Calculated properties

r2SCAN predicts that Sr3Mg2Ag4 (C2/m) has an atomic volume of 27.8 A^3/atom.
r2SCAN+U+rVV10 gives Fe2TlRbI8 (C2/m, monoclinic) an energy above the convex hull of 101 meV per atom, a D_calc of 4.55 g cm⁻³ and a heat of formation with spin-orbit effects included of -0.517 eV atom⁻¹.
r2SCAN predicts that Na2KBN2 (I4/mmm, tetragonal) has a shear modulus μ of 9.5 GPa, a tensile modulus of 26.6 GPa, a Poisson coefficient of 0.41, a D_calc of 2.26 g cm⁻³, a bulk modulus −V(∂P/∂V) of 48.2 GPa and a universal elastic anisotropy index of 38.
r2SCAN shifted to the HSE06 gap predicts that SrUO8Se2 (P-1, triclinic) has a 589 nm refractive index for polarization 25° off the c-axis of 1.82, a refractive index at 589 nm in a direction 26° from the a axis of 1.87 and an index of refraction at 19° to the b-axis for a wavelength of 589 nm of 1.91.
r2SCAN gives SrRuO3 (P63mc) (remark: has imaginary modes; without LO-TO splitting) a highest-frequency Γ mode without LO–TO splitting of 698 cm^-1.
PBEsol predicts that SrInGaSnO6 (R3) has a lowest optical-branch frequency at the BZ center (negative for an imaginary mode) of 123.9 cm^-1, a mean electronic dielectric constant ε∞ of 4.606, a long-wavelength refractive index n∞ averaged over polarisation directions of 2.146 and a ne − no of -0.029.
In the lab, BaSi2 (P-3m1) shows a volume of 25.20 Å³/atom (diffraction). SOGGA gives BaSi2 (Cmmm, orthorhombic) an atomic volume of 23.8 A^3/atom.
r2SCAN+rVV10 predicts that Fm-3m La(111) on P63/mmc Co(0001) has a separation work of 3.15 J m⁻², a shortest distance across the interface of 2.67 Å and a contact potential across the interface of -1.72 eV.